formula	formation enthalpy (measured) [kJ/mol]
AlHO2 (Pnma, powder)	-1003
AlH3 (Fd-3m, powder)	-8.001
AlRu (Pm-3m, by direct synthesis calorimetry)	-124
RhSb3 (Im-3, powder)	-135.2
GaSb (F-43m, 298 K)	-42
Bi2Te3 (R-3m, at 298 K, by electromotive force measurements)	-79.1
Sb2Te3 (R-3m, at 298 K, by electromotive force measurements)	-58.9
MnAs (P63/mmc)	-56.9
HoFeO3 (Pnma, 298.15 K)	-1364
Li2O (Fm-3m, 298 K)	-598
Ba5Si3 (P4/ncc, powder)	-339.2
CaMg(CO3)2 (R-3, 298.15 K)	-2330